Computed values

## CdTe (cadmium(II) telluride), +1% (001) biaxial strain
PBEsol results
computed band gap: 0.58 eV
expt.: unstrained CdTe (F-43m): band gap 1.4 eV (298 K, direct)

## HBO₂ (metaboric acid) in Cmc2₁
HSE06 results
computed band gap: 9.67 eV

## GeSnS₂Se₂, 2D slab, uniaxial strain of +2.4% parallel to the shortest primitive vector
HSEsol results
computed band gap: 1.15 eV

## CaIr2Si2 in I4/mmm
r2SCAN results
computed band gap: 0.00 eV

## Mn2Cr2Te5 in R-3m
r2SCAN+rVV10 results
computed band gap: 0.00 eV

## scheelite-type calcium selenate
HSE06@PBE results
computed band gap: 5.49 eV

## Co₂HfGe in Fm3̄m
r2SCAN results
computed band gap: 0.00 eV

## MgScGaO₄ in R3m
r2SCAN0 results
computed band gap: 5.84 eV

## monoclinic InGaO3 in C2/m
HSE06 results
computed band gap: 3.45 eV
expt.: band gap 3.3 eV (β-Ga2O3 type, approximate)

## BaPbF6 in C2/m
r2SCAN+rVV10 results
computed band gap: 3.40 eV

## CuSi₄P₃ in Pmm2
HSE06 results
computed band gap: 0.22 eV

## beta-trilithium antimonide, 3 GPa
PBE+D3(BJ) results
computed band gap: 0.80 eV
expt.: Li3Sb (β, Fm-3m) at ambient pressure: band gap 1.25 eV

## L12 ScGa3 in Pm-3m, on the lattice of ScAl3
r2SCAN results
computed band gap: 0.00 eV
expt.: unstrained ScGa3 (Pm-3m): band gap 0 eV (a metal, no gap)

## BaAl₂S₄ (barium aluminum sulfide) in I4̄
PBE results
computed band gap: 3.87 eV
expt.: BaAl2S4 (cubic, Pa-3): band gap 4.1 eV

## zinc blende aluminium phosphide
PBE0 results
computed band gap: 3.04 eV
expt.: band gap 2.45 eV (300 K, indirect absorption edge)

## nitratine (nitrate of soda)
PBE results
computed band gap: 3.09 eV

## epsilon-iron sesquioxide
r2SCAN+U results
computed band gap: 2.21 eV
expt.: Fe2O3 (Pna21): band gap 2.1 eV (film, Tauc plot)

## In₃BP₄ in P4̄3m
HSE06 results
computed band gap: 1.14 eV

## K₂CaC₄ in Pn3̄m
HSE06 results
computed band gap: 4.61 eV

## Ir (iridium), 10 GPa
PBEsol results
computed band gap: 0.00 eV
expt.: Ir (fcc, Fm-3m) at ambient pressure: band gap 0 eV (a metal, no gap)

## ZnO in F-43m, +3% biaxial strain in the (111) plane
HSE06@PBE results
computed band gap: 2.29 eV
expt.: unstrained ZnO (zinc blende, F-43m): band gap 3.27 eV

## TiTaC in P3m1
revPBE results
computed band gap: 0.00 eV

## CuScS₂ in Pnma
DD-r2SCANH with spin-orbit coupling results
computed band gap: 2.14 eV
expt.: CuScS2 (P3m1): band gap 2.05 eV (powder, diffuse reflection spectroscopy)

## PbO (lead monoxide) in Aem2
HSE06 results
computed band gap: 2.55 eV
expt.: PbO (phase not stated): band gap 2.0 eV (indirect)

## Hf₅Ni₄Rh₂As₆ in P1
r2SCAN results
computed band gap: 0.71 eV

## NaYS₂ (sodium yttrium sulfide) in R3̄m, 0.5 GPa
LDA results
computed band gap: 1.99 eV
expt.: NaYS2 (R-3m): band gap 4.01 eV (doped, band edge in photoluminescence excitation)

## TaWMoS6 in P3m1, +1.5% biaxial strain in the (0001) plane
r2SCAN results
computed band gap: 0.00 eV

## Mg3Zn5S4Se4 in Pm, +1.5% uniaxial strain along [010]
PBE+D3 results
computed band gap: 1.91 eV

## cubic sodium tetraselenoantimonate, (001) in-plane biaxial strain of +2.4%, no out-of-plane cell relaxation
HSE06 results
computed band gap: 1.94 eV

## Bi₄ZrTi₂O₁₂ in Aea2
G0W0 with spin-orbit coupling results
computed band gap: 4.01 eV

## Na₂InO₂F in P3̄m1
r2SCAN results
computed band gap: 3.13 eV

## NaMgAs in R3̄m
an optimally tuned hybrid with spin-orbit coupling results
computed band gap: 2.06 eV